First-principles data

formula	symmetry	system	method	remark	result	experimental value
monoclinic SO3ClF	P21	-	r2SCAN+D4	-	computed band gap Eg 3.75 eV	-
cubic elpasolite CLLB	-	-	r2SCAN+rVV10	-	volume per atom 35.0 Å³/atom	-
LiCuFe2TeS3	P2221	-	r2SCAN	-	min(E_non-FM) − EFM -368 meV per magnetic atom	-
CsCl-type LiPb	-	-	PBEsol	-	unit-cell edge length a 3.510 Å; mass per unit volume 8.220 g/cm^3; mean nearest-neighbour (NN) spacing 3.040 Å	a = 3.52 Å (CsCl type)
orthorhombic LuHf2Ru3Si3	Amm2	-	r2SCAN+rVV10	-	magnetization M 0.00 μB per atom	-
monoclinic Sr2MgGe2O7	C2/c	-	r2SCAN	-	mass per unit volume 4.82 g/cm^3; cohesion energy 5.28 eV/atom	-
hexagonal SnO2 (tin dioxide)	P63mc	(0001) biaxial strain, ε = +4.5%	GW (G0W0@PBE)	-	computed minimum direct energy gap 1.077 eV	unstrained SnO2 (rutile, P42/mnm): band gap = 3.5 eV
monoclinic As2Sb2SeTe5	Cm	neutral As_i, pure-element reservoirs, 30-atom supercell	PBE	-	E_form 1.27 eV	-
MgCdS2	I-42d	-	PBEsol	-	mass per unit volume 3.54 g/cm^3	-
CsNbSe3	Cmc21	-	r2SCAN+rVV10	-	mass per unit volume 5.09 g/cm^3; formation energy ΔEcp relative to the most competing phases 6 meV atom⁻¹; cohesion energy 4.30 eV/atom; electronic density of states at the Fermi level N(EF) 0.11 per eV per atom	-
rock-salt lithium hydride	-	-	r2SCAN+D4	-	mass per unit volume 0.83 g/cm^3; formation energy ΔEcp relative to the most competing phases -131 meV atom⁻¹	density = 0.78 g/cm³ (relative density)
cubic HfGe	Fm-3m	-	PBE	-	mass per unit volume 10.37 g/cm^3; formation energy ΔEcp relative to the most competing phases 53 meV atom⁻¹; cohesion energy 5.66 eV/atom; electronic density of states at the Fermi level N(EF) 0.26 per eV per atom	-
CeSbN	P4/nmm	-	r2SCAN, harmonic	-	lowest optical phonon frequency ω_opt(Γ) in r2SCAN (< 0 if imaginary) 40 1/cm; largest vibrational wavenumber at the Brillouin-zone centre (r2SCAN, LO shift omitted) 436 1/cm; minimum r2SCAN phonon frequency at cell-doubling zone-boundary points (negative if imaginary) 25 1/cm; largest-magnitude imaginary frequency in the r2SCAN phonon spectrum (shown as negative, 0 if none) 0 1/cm; upper limit of the r2SCAN phonon spectrum 550 1/cm; r²SCAN mean phonon frequency 203 1/cm	-
Ni3Cu3Sn2	P-6m2	-	PBE	-	volume per atom 14.1 Å³/atom	-
monoclinic RbTeO2F	Cm	-	r2SCAN	-	heat of formation -1.72 eV/atom	-
La3Cu4P4O2	I4/mmm	-	r2SCAN	-	mass per unit volume 6.25 g/cm^3; formation energy ΔEcp relative to the most competing phases -38 meV atom⁻¹; cohesion energy 5.15 eV/atom; electronic density of states at the Fermi level N(EF) 0.27 per eV per atom	-
hexagonal delafossite copper scandium oxide	-	-	PET-OMAD-S (machine-learned potential)	-	elastic tensor component C44 5.79 GPa; Poisson's ratio (Hill) 0.400; speed of sound (longitudinal, polycrystalline) 6.284 km/s; transverse wave speed cT in a polycrystalline solid 2.561 km/s; θD from the mean sound velocity 371.4 K	-
orthorhombic ScPdAl	Pnma	-	r2SCAN	-	magnetization M 0.00 μB per atom	-
monoclinic CoSi2O5	Pc	-	r2SCAN+U	the magnetic order is undecided	maximum local magnetic moment 2.53 μ_B; net magnetization 0.00 T; min(E_non-FM) − EFM -16 meV per magnetic atom	-
tetragonal TaON (tantalum oxynitride)	I41md	-	r2SCAN	without LO-TO splitting	highest phonon wavenumber at q = 0 (without LO–TO splitting) 793 1/cm	TaON (P21/c): highest zone-centre phonon = 835 cm⁻¹ (powder, Raman at ambient conditions)
Li8Sb3	Immm	-	PBEsol with the coupling to phonons	-	γ 10.05 mJ/(mol K²)	-
beta-silicon nitride	-	-	HSE06@PBE	-	computed band gap Eg 5.78 eV	Si3N4 (amorphous): band gap = 5.0 eV (approximate value)
Pt2Si	I4/mmm	-1% biaxial strain in the (001) plane	LDA	-	volume per atom 15.0 Å³/atom	unstrained Pt2Si (I4/mmm): volume = 15.49 Å³/atom (diffraction)
trigonal RaPdH2	P3121	-	r2SCAN	-	ν (strongest Raman line) 1497 1/cm; absolute Raman efficiency of the dominant line at wavenumbers greater than 50 cm⁻¹ 71274.4 10⁻⁹ per cm and steradian; differential Raman cross-section per unit volume summed over all non-LO lines above 50 cm⁻¹ 191790 10⁻⁹ per cm and steradian; area fraction of the most intense Raman band among all bands above 50 cm⁻¹ (excluding longitudinal modes) 37 %; maximum zone-center phonon frequency without the nonanalytic correction 1497 1/cm	-
rhombohedral YScSe2	R3m	-	r2SCAN	-	mass per unit volume 5.43 g/cm^3; formation energy ΔEcp relative to the most competing phases 12 meV atom⁻¹; cohesion energy 5.21 eV/atom; electronic density of states at the Fermi level N(EF) 0.25 per eV per atom	-
monoclinic ZrTiTe6	Pm	-	r2SCAN+rVV10	-	energy barrier for interlayer sliding 2.44 meV/Å^2; interlayer sliding barrier (at the harder gap if there are two) 2.44 meV/Å^2	-
K2RhInH6	R3m	-	a calculation of effective masses (r2SCAN on HSE06's structure, without spin-orbit coupling)	-	avg. mh* 3.04 m0; DOS effective mass of electrons mde 1.19 m0; smallest principal value of the conduction-band effective mass tensor 0.45 m0; heaviest principal electron mass 0.68 m0; energy of the next band above the CBM at the same k-point, relative to the CBM 2.19 eV; DOS effective mass md* for holes 8.62 m0	-
tetragonal CaF2 (calcium fluoride)	I4/mmm	neutral H_i, 24-atom simulation cell, +1.5% equibiaxial strain parallel to (001)	PBE0@PBE	-	computed largest spacing between adjacent energy levels near the Fermi level 5.816 eV; computed HOMO-LUMO energy gap ΔEHL 5.816 eV; total magnetic moment per cell 1 μ_B; largest atomic spin magnetic moment 0.258 μ_B	undoped CaF2 (Fm-3m): band gap = 12.5 eV
Rb2(NO2)Br	Cm	-	r2SCAN+rVV10	-	mass per unit volume 3.07 g/cm^3; formation energy ΔEcp relative to the most competing phases 32 meV atom⁻¹; cohesion energy 3.59 eV/atom	-
cubic Ru4TiAl3	Im-3m	-	PBEsol	-	volume per atom 13.4 Å³/atom	-
trigonal FeBe5	P-3m1	-	r2SCAN	-	bulk modulus 133 GPa	-
tetragonal GdZnSi	I-4m2	-	r2SCAN	-	magnetization M 2.48 μB per atom	-